How well do first-principles methods describe 2H-WSe2 (P63/mmc)?

Lattice constant c. Calculations give 13.35 Å with OFR2, 13.71 Å with r²SCAN-L, 13.12 Å with optB86b-vdW, 15.25 Å with GGA-PBE, 12.79 Å with PBE+D3, 14.73 Å with HSE06, 12.82 Å with LDA, 14.77 Å with PBE0, 13.03 Å with vdW-DF3-opt2, 14.09 Å with BEEF-vdW, 13.72 Å with r²SCAN, 13.1 Å with rev-vdW-DF2, 13.07 Å with r²SCAN+D3(BJ) and 13.22 Å with GGA-PBEsol. Measurements give 12.937 Å (2H) and 12.95 Å (2H, X-ray diffraction).

Bulk modulus. Calculations give 50.22 GPa with rev-vdW-DF2, 55 GPa with GFN1-xTB (tight binding), 52 GPa with r²SCAN+rVV10, 54.25 GPa with LDA+SOC, 63.68 GPa with LDA, 41.11 GPa with PET-MAD-S 1.6+D3(BJ) (machine-learned potential), 56.54 GPa with PET-OMat-S+D3(BJ) (machine-learned potential), 48.38 GPa with optB88-vdW, 57.61 GPa with PBE+D3(BJ), 51.46 GPa with rVV10 and 49 GPa with r²SCAN+D4. In the lab it is 72 GPa.

Heat capacity at 300 K. Calculations give 69.6 J/(K mol WSe2) with r²SCAN+rVV10. Experiment gives 72.6 J/(mol K) (heat capacity, 298.15 K).